DFT results

Within r²SCAN+rVV10, glassy Si0.289B0.355N0.355:H (24 at.% H, density 2.616 g/cm³) (remark: a learned potential made the glass; the glass is under strong stress) is found to have a vibrational entropy at 300 K of 0.954 k_B per atom and a zero-point energy of 154 meV/atom.

Within r2SCAN, PtIr2Sc4 (No. 166) is found to have an energy above hull of 8 meV/atom, a cohesive energy of 6.23 eV/atom, a states at Fermi level of 0.50 per eV per atom, an unenhanced Sommerfeld coefficient of 8.26 mJ/(mol K²), a density of 9.58 g/cm³ and a formation energy with spin-orbit coupling of -1.065 eV/atom.

Ga2FeZr3Hf3 (No. 189) was studied in r2SCAN, where its energy above hull equals 35 meV/atom, its cohesive energy equals 5.52 eV/atom, its states at Fermi level equals 1.10 per eV per atom, its unenhanced Sommerfeld coefficient equals 23.31 mJ/(mol K²), its density equals 9.45 g/cm³ and its formation energy with spin-orbit coupling equals -0.357 eV/atom.

ceria (CeO2) was studied in r2SCAN, where its volume at 300 K equals 13.57 Å³/atom, its density at 300 K equals 7.02 g/cm³, its static bulk modulus equals 192 GPa, its bulk modulus at 0 K equals 187 GPa, its bulk modulus at 300 K equals 183 GPa and its heat capacity at constant pressure at 300 K equals 63.6 J/(mol K). Experimentally, it has a volume of 13.19 Å³/atom (295 K, diffraction), a density of 7.1 g/cm³, a bulk modulus of 220 GPa (fluorite) and a heat capacity of 61.63 J/(mol K).

Within r2SCAN, BaZrB2O6 (No. 167) is found to have an isochoric heat capacity (50 K) of 36 J/(mol K), an isochoric heat capacity (100 K) of 79 J/(mol K), an isochoric heat capacity (200 K) of 131 J/(mol K), an isochoric heat capacity (298 K) of 163 J/(mol K), an isochoric heat capacity (600 K) of 213 J/(mol K) and an isochoric heat capacity (1000 K) of 234 J/(mol K).

Within r2SCAN, HfCa2O4 (No. 61) is found to have an isochoric heat capacity (50 K) of 20.3 J/(mol K), an isochoric heat capacity (100 K) of 60.2 J/(mol K), an isochoric heat capacity (200 K) of 115.5 J/(mol K), an isochoric heat capacity (298 K) of 141.4 J/(mol K), an isochoric heat capacity (600 K) of 164.5 J/(mol K) and an isochoric heat capacity (1000 K) of 170.8 J/(mol K).

Within PBEsol, AlMoTaTi (No. 216) is found to have a lowest optical phonon at the zone centre (negative if imaginary) of 159.6 cm⁻¹, a mean linear thermal expansion coefficient at 300 K of 6.993 10⁻⁶/K, a mean Grüneisen parameter at 300 K of 1.599, a heat capacity at constant pressure at 300 K of 93.64 J/(mol K) and an entropy at 298.15 K of 118.36 J/(mol K).

defect chalcopyrite In2HgSe4 was studied in PBEsol, where its mean linear thermal expansion coefficient at 300 K equals 8.993 10⁻⁶/K, its mean Grüneisen parameter at 300 K equals 0.557, its heat capacity at constant pressure at 300 K equals 169.12 J/(mol K) and its entropy at 298.15 K equals 305.06 J/(mol K).

GaNb2N (No. 194) was studied in r2SCAN, where its energy above hull equals 82 meV/atom, its cohesive energy equals 5.93 eV/atom, its states at Fermi level equals 0.28 per eV per atom, its unenhanced Sommerfeld coefficient equals 2.60 mJ/(mol K²) and its density equals 8.10 g/cm³.

KAg2MoBr8 (P-1) was studied in r²SCAN+U+rVV10, where its energy above hull equals 68 meV/atom, its states at Fermi level equals 0.43 per eV per atom, its unenhanced Sommerfeld coefficient equals 12.2 mJ/(mol K²) and its density equals 4.84 g/cm³.

Within PBEsol+DMFT, Y3Ni3Zn2N2 (R-3m) is found to have an electronic heat capacity coefficient γ of 12.24 mJ/(mol K²).

RhNiLaSbP (No. 129) was studied in r2SCAN, where its energy above hull equals 120 meV/atom, its cohesive energy equals 4.92 eV/atom, its states at Fermi level equals 0.43 per eV per atom, its unenhanced Sommerfeld coefficient equals 5.05 mJ/(mol K²), its density equals 8.20 g/cm³ and its formation energy with spin-orbit coupling equals -0.925 eV/atom.

InGa4Sn (P6/mmm) was studied in r2SCAN, where its energy above hull equals 136 meV/atom, its cohesive energy equals 2.70 eV/atom, its states at Fermi level equals 0.40 per eV per atom, its unenhanced Sommerfeld coefficient equals 5.70 mJ/(mol K²), its density equals 6.33 g/cm³ and its formation energy with spin-orbit coupling equals 0.138 eV/atom.

Within r²SCAN+rVV10, glassy SiAlON (27.7 at.% Si, 14.3 at.% Al, 20.3 at.% O and 37.7 at.% N) (remark: a learned potential made the glass) is found to have a vibrational entropy at 300 K of 1.36 k_B per atom and a zero-point energy of 105 meV/atom.

Y2HfTaN4 (P2/m) was studied in r2SCAN, where its energy above hull equals 66 meV/atom, its cohesive energy equals 6.97 eV/atom, its states at Fermi level equals 0.27 per eV per atom, its unenhanced Sommerfeld coefficient equals 5.12 mJ/(mol K²), its density equals 9.85 g/cm³ and its formation energy with spin-orbit coupling equals -1.754 eV/atom.

Sr2OCN2 (No. 166) was studied in a learned potential, harmonic, at constant volume, without any electrons' part, on a structure that the potential relaxed and DFT didn't, where its harmonic heat capacity at 298 K by a learned potential equals 114.0 J/(mol K).

CuNi (No. 221) (on the lattice of PdCu) was studied in PBEsol+DMFT, where its electronic heat capacity coefficient γ equals 28.24 mJ/(mol K²).

CrPSe3S (C2/m) was studied in r²SCAN+rVV10, where its vibrational entropy (50 K) equals 22.8 J/(mol K), its vibrational entropy (100 K) equals 63.6 J/(mol K), its vibrational entropy (200 K) equals 133.2 J/(mol K), its vibrational entropy (298 K) equals 184.2 J/(mol K), its vibrational entropy (600 K) equals 282.0 J/(mol K) and its vibrational entropy (1000 K) equals 357.0 J/(mol K).

AlRu3Sc2 (No. 65) was studied in r2SCAN, where its energy above hull equals 17 meV/atom, its cohesive energy equals 5.68 eV/atom, its states at Fermi level equals 0.77 per eV per atom, its unenhanced Sommerfeld coefficient equals 10.86 mJ/(mol K²) and its density equals 7.61 g/cm³.

InAuMg6 (No. 187) was studied in r2SCAN, where its energy above hull equals 48 meV/atom, its cohesive energy equals 2.24 eV/atom, its states at Fermi level equals 0.30 per eV per atom, its unenhanced Sommerfeld coefficient equals 5.68 mJ/(mol K²), its density equals 4.67 g/cm³ and its formation energy with spin-orbit coupling equals -0.232 eV/atom.

Within PBEsol, In2SbAs (No. 115) is found to have a lowest optical phonon at the zone centre (negative if imaginary) of 34.69 cm⁻¹, a mean linear thermal expansion coefficient at 300 K of 5.300 10⁻⁶/K, a mean Grüneisen parameter at 300 K of 0.604, a heat capacity at constant pressure at 300 K of 96.32 J/(mol K) and an entropy at 298.15 K of 167.92 J/(mol K).

Within PET-MAD, harmonic, on a structure that the potential relaxed and DFT didn't, Ti2BiO6 (No. 162) is found to have a ratio of the lowest phonon gap's upper edge to its lower (1 if there is no gap) by a learned potential of 1, a zero-point energy by a learned potential of 66.6 meV per atom and a vibrational entropy at 298 K by a learned potential of 172.8 J/(mol K).

IrCoNb (No. 194) was studied in r2SCAN, where its energy above hull equals 21 meV/atom, its cohesive energy equals 6.47 eV/atom, its states at Fermi level equals 0.54 per eV per atom, its unenhanced Sommerfeld coefficient equals 3.84 mJ/(mol K²), its density equals 13.66 g/cm³ and its formation energy with spin-orbit coupling equals -0.375 eV/atom.

Within r2SCAN, Ag4Ca5Ge (No. 123) is found to have an energy above hull of 73 meV/atom, a cohesive energy of 2.93 eV/atom, a states at Fermi level of 0.62 per eV per atom, an unenhanced Sommerfeld coefficient of 14.6 mJ/(mol K²) and a density of 4.73 g/cm³.